crystal	space group	method	result	measured
TaTe3	P21/m	r2SCAN+rVV10	plasma frequency 3.32 eV; rms Fermi velocity 6.80 ×10⁵ m/s; resistivity times mean free path 32.5 ×10⁻¹⁶ Ω m²; lowest plasma frequency 0.70 eV; highest plasma frequency 5.26 eV; resistivity times mean free path along best axis 14.2 ×10⁻¹⁶ Ω m²	-
hafnium bismuth telluride Hf3Bi2Te2	C2/m	r2SCAN+rVV10	plasma frequency 3.44 eV; rms Fermi velocity 4.50 ×10⁵ m/s; resistivity times mean free path 19.8 ×10⁻¹⁶ Ω m²; lowest plasma frequency 1.24 eV; highest plasma frequency 4.39 eV; resistivity times mean free path along best axis 12.8 ×10⁻¹⁶ Ω m²	-
Ba3SrGa3 intermetallic	P63/mmc	DFT (r2SCAN)	plasma frequency 2.01 eV; rms Fermi velocity 3.14 ×10⁵ m/s; resistivity times mean free path 40.1 ×10⁻¹⁶ Ω m²; lowest plasma frequency 1.95 eV; highest plasma frequency 2.13 eV; resistivity times mean free path along best axis 40.1 ×10⁻¹⁶ Ω m²	-
calcium cobalt germanide Ca3Co2Ge4	C2/m	DFT (r2SCAN)	plasma frequency 1.82 eV; rms Fermi velocity 2.29 ×10⁵ m/s; resistivity times mean free path 37.1 ×10⁻¹⁶ Ω m²; lowest plasma frequency 1.53 eV; highest plasma frequency 2.09 eV; resistivity times mean free path along best axis 28.3 ×10⁻¹⁶ Ω m²	-
Sr2In3Al intermetallic	P3m1	DFT (r2SCAN)	plasma frequency 1.48 eV; rms Fermi velocity 4.94 ×10⁵ m/s; resistivity times mean free path 117 ×10⁻¹⁶ Ω m²; lowest plasma frequency 1.05 eV; highest plasma frequency 1.66 eV; resistivity times mean free path along best axis 95.5 ×10⁻¹⁶ Ω m²	-
Sr2PtGa intermetallic	R3m	r2SCAN+rVV10	plasma frequency 4.15 eV; rms Fermi velocity 5.12 ×10⁵ m/s; resistivity times mean free path 15.7 ×10⁻¹⁶ Ω m²; lowest plasma frequency 3.54 eV; highest plasma frequency 4.43 eV; resistivity times mean free path along best axis 14.4 ×10⁻¹⁶ Ω m²	-
SnY4GeC	Cmcm	DFT (r2SCAN)	plasma frequency 1.28 eV; rms Fermi velocity 4.78 ×10⁵ m/s; resistivity times mean free path 155 ×10⁻¹⁶ Ω m²; lowest plasma frequency 1.22 eV; highest plasma frequency 1.37 eV; resistivity times mean free path along best axis 152 ×10⁻¹⁶ Ω m²	-
Ru2Ca2As2N	C2/m	DFT (r2SCAN)	plasma frequency 2.91 eV; rms Fermi velocity 3.57 ×10⁵ m/s; resistivity times mean free path 22.6 ×10⁻¹⁶ Ω m²; lowest plasma frequency 1.48 eV; highest plasma frequency 3.58 eV; resistivity times mean free path along best axis 15.1 ×10⁻¹⁶ Ω m²	-
Cu2Ba2SbO6	C2/m	r2SCAN+U	plasma frequency 1.29 eV; rms Fermi velocity 1.73 ×10⁵ m/s; resistivity times mean free path 51.9 ×10⁻¹⁶ Ω m²; lowest plasma frequency 0.31 eV; highest plasma frequency 2.15 eV; resistivity times mean free path along best axis 18.9 ×10⁻¹⁶ Ω m²	-
Pd5BiSe	P4/mmm	DFT (r2SCAN)	plasma frequency 4.20 eV; rms Fermi velocity 4.57 ×10⁵ m/s; resistivity times mean free path 13.5 ×10⁻¹⁶ Ω m²; lowest plasma frequency 3.98 eV; highest plasma frequency 4.31 eV; resistivity times mean free path along best axis 12.5 ×10⁻¹⁶ Ω m²	-
Mg3Pd intermetallic	Cmcm	DFT (r2SCAN)	plasma frequency 6.76 eV; rms Fermi velocity 9.96 ×10⁵ m/s; resistivity times mean free path 11.2 ×10⁻¹⁶ Ω m²; lowest plasma frequency 5.83 eV; highest plasma frequency 7.78 eV; resistivity times mean free path along best axis 8.82 ×10⁻¹⁶ Ω m²	-
SrIrZn3	P4/nmm	DFT (r2SCAN)	plasma frequency 3.86 eV; rms Fermi velocity 5.15 ×10⁵ m/s; resistivity times mean free path 17.9 ×10⁻¹⁶ Ω m²; lowest plasma frequency 3.33 eV; highest plasma frequency 4.10 eV; resistivity times mean free path along best axis 16.8 ×10⁻¹⁶ Ω m²	-
indium telluride InTe3	Cmcm	r2SCAN+rVV10	plasma frequency 5.81 eV; rms Fermi velocity 11.1 ×10⁵ m/s; resistivity times mean free path 18.6 ×10⁻¹⁶ Ω m²; lowest plasma frequency 1.82 eV; highest plasma frequency 7.18 eV; resistivity times mean free path along best axis 13.1 ×10⁻¹⁶ Ω m²	-
Cu3Au2 intermetallic	Immm	DFT (r2SCAN)	plasma frequency 7.67 eV; rms Fermi velocity 10.5 ×10⁵ m/s; resistivity times mean free path 9.12 ×10⁻¹⁶ Ω m²; lowest plasma frequency 7.53 eV; highest plasma frequency 7.77 eV; resistivity times mean free path along best axis 8.24 ×10⁻¹⁶ Ω m²	-
Nb2Ru5B2Sb	P4/mbm	DFT (r2SCAN)	plasma frequency 2.72 eV; rms Fermi velocity 4.44 ×10⁵ m/s; resistivity times mean free path 31.2 ×10⁻¹⁶ Ω m²; lowest plasma frequency 1.18 eV; highest plasma frequency 4.40 eV; resistivity times mean free path along best axis 12.6 ×10⁻¹⁶ Ω m²	-
ScNiGa2 intermetallic	Cmcm	DFT (r2SCAN)	plasma frequency 4.13 eV; rms Fermi velocity 5.12 ×10⁵ m/s; resistivity times mean free path 15.6 ×10⁻¹⁶ Ω m²; lowest plasma frequency 3.37 eV; highest plasma frequency 4.90 eV; resistivity times mean free path along best axis 11.1 ×10⁻¹⁶ Ω m²	-
barium aluminum arsenide Ba4AlAs4	P42/nmc	r2SCAN+rVV10	plasma frequency 1.68 eV; rms Fermi velocity 1.95 ×10⁵ m/s; resistivity times mean free path 35.4 ×10⁻¹⁶ Ω m²; lowest plasma frequency 1.64 eV; highest plasma frequency 1.70 eV; resistivity times mean free path along best axis 35.0 ×10⁻¹⁶ Ω m²	-
vanadium palladium arsenide V2Pd8As	Immm	DFT (r2SCAN)	plasma frequency 2.57 eV; rms Fermi velocity 2.54 ×10⁵ m/s; resistivity times mean free path 21.5 ×10⁻¹⁶ Ω m²; lowest plasma frequency 1.72 eV; highest plasma frequency 3.37 eV; resistivity times mean free path along best axis 14.7 ×10⁻¹⁶ Ω m²	-
calcium rhodium platinum germanide Ca2Rh3PtGe4	P-4m2	DFT (r2SCAN)	plasma frequency 4.04 eV; rms Fermi velocity 4.32 ×10⁵ m/s; resistivity times mean free path 14.3 ×10⁻¹⁶ Ω m²; lowest plasma frequency 2.94 eV; highest plasma frequency 4.49 eV; resistivity times mean free path along best axis 11.9 ×10⁻¹⁶ Ω m²	-
τ7-Al3Fe2Si3	-	DFT (r2SCAN)	plasma frequency 1.90 eV; rms Fermi velocity 2.77 ×10⁵ m/s; resistivity times mean free path 41.9 ×10⁻¹⁶ Ω m²; lowest plasma frequency 1.15 eV; highest plasma frequency 2.50 eV; resistivity times mean free path along best axis 27.2 ×10⁻¹⁶ Ω m²	-
calcium molybdenum nitride Ca3MoN3	Cmcm	DFT (r2SCAN)	plasma frequency 0.41 eV; rms Fermi velocity 1.74 ×10⁵ m/s; resistivity times mean free path 610 ×10⁻¹⁶ Ω m²; lowest plasma frequency 0.24 eV; highest plasma frequency 0.62 eV; resistivity times mean free path along best axis 291 ×10⁻¹⁶ Ω m²	-
NiAgIn intermetallic	Cmcm	DFT (r2SCAN)	plasma frequency 6.22 eV; rms Fermi velocity 7.17 ×10⁵ m/s; resistivity times mean free path 9.50 ×10⁻¹⁶ Ω m²; lowest plasma frequency 5.59 eV; highest plasma frequency 6.77 eV; resistivity times mean free path along best axis 8.51 ×10⁻¹⁶ Ω m²	-
copper vanadium oxide CuV3O8	Cm	DFT (r2SCAN)	plasma frequency 0.81 eV; rms Fermi velocity 0.86 ×10⁵ m/s; resistivity times mean free path 75.2 ×10⁻¹⁶ Ω m²; lowest plasma frequency 0.33 eV; highest plasma frequency 1.28 eV; resistivity times mean free path along best axis 33.9 ×10⁻¹⁶ Ω m²	-
SrZn2In5 intermetallic	Immm	DFT (r2SCAN)	plasma frequency 4.74 eV; rms Fermi velocity 7.73 ×10⁵ m/s; resistivity times mean free path 18.6 ×10⁻¹⁶ Ω m²; lowest plasma frequency 4.30 eV; highest plasma frequency 5.48 eV; resistivity times mean free path along best axis 14.6 ×10⁻¹⁶ Ω m²	-
CaFe2O10P2	Fddd	r2SCAN+U	plasma frequency 0.56 eV; rms Fermi velocity 2.42 ×10⁵ m/s; resistivity times mean free path 414 ×10⁻¹⁶ Ω m²; lowest plasma frequency 0.35 eV; highest plasma frequency 0.69 eV; resistivity times mean free path along best axis 293 ×10⁻¹⁶ Ω m²	-
La2ScPd4Si3	P-4m2	DFT (r2SCAN)	plasma frequency 3.42 eV; rms Fermi velocity 3.26 ×10⁵ m/s; resistivity times mean free path 16.7 ×10⁻¹⁶ Ω m²; lowest plasma frequency 2.45 eV; highest plasma frequency 3.81 eV; resistivity times mean free path along best axis 13.4 ×10⁻¹⁶ Ω m²	-
body-centered cubic vanadium	-	DFT (r2SCAN)	plasma frequency 8.26 eV; rms Fermi velocity 4.57 ×10⁵ m/s; resistivity times mean free path 3.52 ×10⁻¹⁶ Ω m²	plasma energy = 4.9 eV (295 K, Drude fit)
strontium yttrium manganese nitride SrY2MnN4	Cmcm	DFT (r2SCAN)	plasma frequency 1.83 eV; rms Fermi velocity 4.16 ×10⁵ m/s; resistivity times mean free path 63.3 ×10⁻¹⁶ Ω m²; lowest plasma frequency 0.56 eV; highest plasma frequency 3.07 eV; resistivity times mean free path along best axis 23.2 ×10⁻¹⁶ Ω m²	-
lanthanum scandium palladium antimonide La2ScPd4Sb3	P-4m2	DFT (r2SCAN)	plasma frequency 2.34 eV; rms Fermi velocity 3.34 ×10⁵ m/s; resistivity times mean free path 32.4 ×10⁻¹⁶ Ω m²; lowest plasma frequency 1.58 eV; highest plasma frequency 2.64 eV; resistivity times mean free path along best axis 26.3 ×10⁻¹⁶ Ω m²	-
Sc4OsCd3	P4/mmm	DFT (r2SCAN)	plasma frequency 4.20 eV; rms Fermi velocity 4.47 ×10⁵ m/s; resistivity times mean free path 13.7 ×10⁻¹⁶ Ω m²; lowest plasma frequency 4.17 eV; highest plasma frequency 4.26 eV; resistivity times mean free path along best axis 12.5 ×10⁻¹⁶ Ω m²	-
Y3Pd7Au2	R-3m	DFT (r2SCAN)	plasma frequency 2.94 eV; rms Fermi velocity 3.83 ×10⁵ m/s; resistivity times mean free path 23.2 ×10⁻¹⁶ Ω m²; lowest plasma frequency 2.72 eV; highest plasma frequency 3.35 eV; resistivity times mean free path along best axis 18.1 ×10⁻¹⁶ Ω m²	-
cerium americium oxide Ce2AmO6	P-3m1	DFT (r2SCAN)	plasma frequency 1.34 eV; rms Fermi velocity 1.94 ×10⁵ m/s; resistivity times mean free path 53.8 ×10⁻¹⁶ Ω m²; lowest plasma frequency 0.05 eV; highest plasma frequency 1.64 eV; resistivity times mean free path along best axis 35.9 ×10⁻¹⁶ Ω m²	-